{"compound": "InAlN2", "space_group": "P3m1", "system": "-1.2% biaxial strain in the (10-10) plane", "method": "GGA-PBEsol", "bulk modulus [GPa]": 172}
{"compound": "Mg4AgAu3Sb4", "space_group": "P-43m", "method": "PET-OMAD-S (machine-learned potential)", "bulk modulus [GPa]": 68}
{"compound": "VCoPt", "space_group": "Imm2", "system": "no spin", "method": "r²SCAN", "bulk modulus [GPa]": 260}
{"compound": "TaMo2", "space_group": "I4/mmm", "method": "PET-OMAD-S (machine-learned potential)", "bulk modulus [GPa]": 235}
{"compound": "SmRu2SiC", "space_group": "Cmcm", "method": "GGA-PBE", "bulk modulus [GPa]": 180}
{"compound": "Ca2VSbO6", "space_group": "P21", "system": "no spin", "method": "r²SCAN", "bulk modulus [GPa]": 61}
{"compound": "KN3", "space_group": "R-3m", "method": "GGA-PBEsol", "bulk modulus [GPa]": 18, "expt.": "KN3 (I4/mcm): bulk modulus 18.6 GPa (powder, X-ray equation of state)"}
{"compound": "ScGaAl2N4", "space_group": "R3m", "method": "GGA-PBEsol", "bulk modulus [GPa]": 239}
{"compound": "AlWCN", "space_group": "P3m1", "method": "PET-MAD-S 1.6 (machine-learned potential)", "bulk modulus [GPa]": 230}
{"compound": "wurtzite AlN", "space_group": "P63mc", "system": "at 10 GPa", "method": "PET-OMAD-S (machine-learned potential)", "bulk modulus [GPa]": 239, "expt.": "AlN (wurtzite, P63mc) at ambient pressure: bulk modulus 202 GPa"}
{"compound": "Th2VS5", "space_group": "Pbam", "method": "r²SCAN", "bulk modulus [GPa]": 82}
{"compound": "Gd2CuAgGe2", "space_group": "Pmn21", "method": "r²SCAN", "bulk modulus [GPa]": 87}
{"compound": "Gd2LuPt2", "space_group": "C2/m", "method": "r²SCAN", "bulk modulus [GPa]": 71}
{"compound": "alpha-CsCl", "space_group": "Pm-3m", "method": "GGA-PBEsol", "bulk modulus [GPa]": 19, "expt.": "bulk modulus 18.27 GPa (CsCl structure, 298 K, from single-crystal elastic constants)"}
{"compound": "HfCoGa", "space_group": "P-62m", "system": "no spin", "method": "r²SCAN", "bulk modulus [GPa]": 168}
{"compound": "B2AsSb", "space_group": "R3m", "method": "GGA-PBEsol", "bulk modulus [GPa]": 119}
{"compound": "VMoAs2", "space_group": "P63/mmc", "method": "r²SCAN", "bulk modulus [GPa]": 128}
{"compound": "rock-salt RbH", "space_group": "Fm-3m", "method": "GGA-PBEsol", "bulk modulus [GPa]": 12, "expt.": "bulk modulus 10 GPa (powder, high-pressure X-ray diffraction)"}
{"compound": "CdZn2Sb2", "space_group": "P-3m1", "method": "GGA-PBEsol", "bulk modulus [GPa]": 55}
{"compound": "In3P2As", "space_group": "I-4m2", "method": "PET-OMat-S (machine-learned potential)", "bulk modulus [GPa]": 54}
{"compound": "LiTe", "space_group": "P42/mnm", "system": "no spin", "method": "r2SCAN+rVV10", "bulk modulus [GPa]": 21}
{"compound": "B2 CoAl", "system": "at 12 GPa", "method": "GGA-PBE", "bulk modulus [GPa]": 230, "expt.": "CoAl (Pm-3m) at ambient pressure: bulk modulus 162 GPa"}
{"compound": "TaNb3", "space_group": "Fm-3m", "method": "GGA-PBE", "bulk modulus [GPa]": 177}
{"compound": "Y2Sc3AlN6", "space_group": "Pmmm", "method": "PET-OMat-S (machine-learned potential)", "bulk modulus [GPa]": 178}
{"compound": "MgPtAu4", "space_group": "Cm", "method": "r²SCAN", "bulk modulus [GPa]": 153}
{"compound": "Ni5Zn3Al2", "space_group": "P4/mmm", "method": "r²SCAN", "bulk modulus [GPa]": 172}
{"compound": "wurtzite CdSe", "space_group": "P63mc", "method": "GGA-PBEsol", "bulk modulus [GPa]": 52, "expt.": "bulk modulus 55 GPa"}
{"compound": "face-centered cubic Pt", "method": "GGA-PBEsol", "bulk modulus [GPa]": 288, "expt.": "bulk modulus 278 GPa (compressibility)"}
{"compound": "HfCu2Si2", "space_group": "I4/mmm", "system": "no spin", "method": "r²SCAN", "bulk modulus [GPa]": 160}
{"compound": "CuAgIn2Te4", "space_group": "I-4", "method": "PET-OMAD-S (machine-learned potential)", "bulk modulus [GPa]": 46}
{"compound": "MoZrTiN3", "space_group": "I4mm", "method": "GGA-PBEsol", "bulk modulus [GPa]": 282}
{"compound": "B19 AuCd", "space_group": "Pmma", "method": "r²SCAN", "bulk modulus [GPa]": 104}